| compound | space group | case | method | result | experimental value |
|---|---|---|---|---|---|
| NaInS2 | R-3m | - | GGA-PBEsol | lowest optical-branch frequency at the BZ center (negative for an imaginary mode) 125.2 cm⁻¹; average linear CTE at room temperature 17.98 ppm/°C; in-plane (⊥ c) coefficient of linear thermal expansion at room temperature 14.59 ppm/°C; linear thermal expansion coefficient parallel to the c axis at room temperature 24.77 ppm/°C; macroscopic Grüneisen parameter at room temperature 1.448; C_P(T = 300 K) 95.56 J/(mol K) | - |
| SrAg2Ge2 | I4/mmm | - | GGA-PBEsol | lowest optical-branch frequency at the BZ center (negative for an imaginary mode) 60.16 cm⁻¹; average linear CTE at room temperature 17.52 ppm/°C; macroscopic Grüneisen parameter at room temperature 1.956; C_P(T = 300 K) 125.60 J/(mol K); entropy (298.15 K) 207.95 J/(mol K) | - |
| HgCdS2 | R3m | - | GGA-PBEsol | lowest optical-branch frequency at the BZ center (negative for an imaginary mode) 31.51 cm⁻¹; average linear CTE at room temperature 3.694 ppm/°C; macroscopic Grüneisen parameter at room temperature 0.438; C_P(T = 300 K) 93.36 J/(mol K); entropy (298.15 K) 158.48 J/(mol K) | - |
| alpha-Ga2O3 | R-3c | at 12 GPa | PET-OMAD-S (machine-learned potential) | lowest optical-branch frequency at the BZ center (negative for an imaginary mode) 162.0 cm⁻¹; average linear CTE at room temperature 6.174 ppm/°C; macroscopic Grüneisen parameter at room temperature 1.499; C_P(T = 300 K) 91.45 J/(mol K); entropy (298.15 K) 78.20 J/(mol K) | Ga2O3 (C2/m) at ambient pressure: heat capacity = 91.8 J/(mol K) (298 K); Ga2O3 (R-3c) at ambient pressure: linear thermal expansion coefficient = 9.347 10⁻⁶/K (along c, 273 K, constant); Ga2O3 (β, C2/m) at ambient pressure: standard entropy = 20.31 cal/(mol K) (298 K) |
| LaIn3 | Pm-3m | - | GGA-PBEsol | lowest optical-branch frequency at the BZ center (negative for an imaginary mode) 74.26 cm⁻¹; average linear CTE at room temperature 16.86 ppm/°C; macroscopic Grüneisen parameter at room temperature 1.879; C_P(T = 300 K) 102.16 J/(mol K); entropy (298.15 K) 187.24 J/(mol K) | - |
| sinoite (Si2N2O) | - | - | GGA-PBEsol | lowest optical-branch frequency at the BZ center (negative for an imaginary mode) 175.5 cm⁻¹; average linear CTE at room temperature 1.408 ppm/°C; macroscopic Grüneisen parameter at room temperature 0.278; C_P(T = 300 K) 69.65 J/(mol K); entropy (298.15 K) 53.95 J/(mol K) | linear thermal expansion coefficient = 3.55 10⁻⁶/K (polycrystal, 100% dense, 293 to 1073 K, differential dilatometry), standard entropy = 45.35 J/(mol K) (sinoite, 298.15 K) |
| rutile MgF2 | - | at 6 GPa | GGA-PBEsol | lowest optical-branch frequency at the BZ center (negative for an imaginary mode) 48.71 cm⁻¹; average linear CTE at room temperature 6.478 ppm/°C; in-plane (⊥ c) coefficient of linear thermal expansion at room temperature 4.094 ppm/°C; linear thermal expansion coefficient parallel to the c axis at room temperature 11.25 ppm/°C; macroscopic Grüneisen parameter at room temperature 0.788; C_P(T = 300 K) 59.19 J/(mol K) | MgF2 (P42/mnm) at ambient pressure: linear thermal expansion coefficient = 10.7 10⁻⁶/K (ceramic, 293 to 573 K), linear thermal expansion coefficient = 8.9 10⁻⁶/K (single crystal, in the basal plane, at 273 or 293 K), Grüneisen parameter = 1.22, heat capacity = 61.6 J/(mol K) (298 K); MgF2 (tetragonal, P42/mnm) at ambient pressure: linear thermal expansion coefficient = 14 10⁻⁶/K (along c) |
| Os | P63/mmc | - | GGA-PBEsol | lowest optical-branch frequency at the BZ center (negative for an imaginary mode) 167.5 cm⁻¹; average linear CTE at room temperature 4.719 ppm/°C; in-plane (⊥ c) coefficient of linear thermal expansion at room temperature 4.233 ppm/°C; linear thermal expansion coefficient parallel to the c axis at room temperature 5.690 ppm/°C; macroscopic Grüneisen parameter at room temperature 2.192; C_P(T = 300 K) 24.22 J/(mol K) | linear thermal expansion coefficient = 4.6 10⁻⁶/K (hexagonal, 298 K), linear thermal expansion coefficient = 4.9 10⁻⁶/K (hcp, in the basal plane), linear thermal expansion coefficient = 5.84 10⁻⁶/K (along c, 300 K), Grüneisen parameter = 2 (close-packed), heat capacity = 24.7 J/(mol K) (300 K) |